Calculations on Pt5Pr (Cmmm) with DFT (r2SCAN) yield an average volume per atom of 18.5 A^3/atom. As measured, Pt5Pr (P6/mmm) has a volume of 18.10 Å³/atom (diffraction).
Calculations on PtCoFe2La2B4 (C222) (ε_[001] = -0.75%, uniaxial) with hybrid DFT (HSE06) yield an average volume per atom of 13.9 A^3/atom.
With DFT (r2SCAN), we obtain for a statistically disordered mixed crystal of MnIr1−xRhx (x = 0.5) (Pm-3m) an average volume per atom of 13.9 A^3/atom.
Calculations on SnNb2O6 (C2/c) with LAK yield an average volume per atom of 13.4 A^3/atom. When it is measured, the volume is 12.87 Å³/atom (diffraction).
Calculations on AuSi (C2/m) with DFT (r2SCAN) yield an average volume per atom of 19.1 A^3/atom.
Calculations on Nb2MgC (P63/mmc) with DFT (r2SCAN) yield an average volume per atom of 16.0 A^3/atom.
Calculations on Cr2Ge (P-62m) with DFT (r2SCAN) yield an average volume per atom of 15.2 A^3/atom.
Calculations on GaHgSbTe (R3m) with r2SCAN+rVV10 yield an average volume per atom of 31.4 A^3/atom.
With DFT (r2SCAN), we obtain for ZnRh2La2 (P4/mbm) an average volume per atom of 22.1 A^3/atom.
With r2SCAN+U, we obtain for Ti8Sr12O27 (P-1) an average volume per atom of 13.3 A^3/atom.
With DFT (r2SCAN), we obtain for Zn5As2S10 (C2) an average volume per atom of 21.6 A^3/atom.
Calculations on PuRuB4 (Cmmm) with DFT (r2SCAN) yield an average volume per atom of 10.3 A^3/atom.